[r2SCAN+rVV10 with dielectric-dependent hybrid r2SCAN band edges] chalcopyrite MgGeAs2(001)/chalcopyrite CuAlTe2(001) heterostructure, fit 2 (remark: not checked against measurements): valence band offset of the film with respect to the substrate = -0.51 eV, conduction band offset of the film with respect to the substrate = -1.06 eV
[rVV10] C10H6F2AuI4N2 [P-1]: cell volume per atom = 16.9 Å^3/atom
[HSE] Pt2SeS [Fmmm], -1.5% uniaxial strain along [100]: softest optical mode frequency at q = 0 (negative if unstable) = 82.75 cm^-1
[PBEsol+DMFT] FeCo3Si2 [C2/m]: largest paramagnetic-state d-shell local moment at long times = 2.185 μB, instantaneous d-shell moment (maximum over sites) = 2.481 μB
[r²SCAN] VSe [P6_3/mmc]: cell volume per atom = 18.4 Å^3/atom [expt.: volume 16.59 Å³/atom (diffraction)]
[r²SCAN] Pt4MnSc3 [P4/mmm]: net magnetic moment μ = 0.00 μ_B/atom
[r2SCAN+U] MnCoO4 [P-1]: energy separation to the next valence band of the same spin = 0.17 eV
[r2SCAN+rVV10 with HSE06 band edges] HfTl2Se3 [P2_1/m], substitutional bromine on the selenium site, lattice site 2e (0.13, 0.25, 0.69), growth environment where the defect forms most readily: formation energy (charge +1, Fermi level at VBM) = -0.26 eV, formation energy (charge 0, Fermi level at VBM) = 0.75 eV